Bromine has an electron affinity of 325 kJ/mol. The electron affinity of krypton is not positive, as its atom forms no stable anion. For rubidium, the electron affinity is 47 kJ/mol. Tables give the electron affinity of strontium as 5.0 kJ/mol.